{"formula": "face-centered cubic Pd", "xc": "SCAN", "compressional wave velocity vp [km/s]": 4.79, "shear sound velocity [km/s]": 2.26, "characteristic Debye temperature Θ [K]": 306, "experimental value": "longitudinal speed of sound = 4.68 km/s (polycrystal), transverse speed of sound = 1932 m/s (polycrystal, 293 K), Debye temperature = 267 K"}
{"formula": "hexagonal NH4MgBr3", "sg": "No. 173", "xc": "r2SCAN+rVV10", "Vzz at the N nucleus [×10²¹ V/m²]": 0.30, "ηQ(N)": 0.00, "unsigned quadrupole coupling constant (QCC) of N [MHz]": 0.150, "highest-frequency N NQR line [MHz]": 0.113, "Vzz at the Mg nucleus [×10²¹ V/m²]": -0.186, "ηQ(Mg)": 0.00}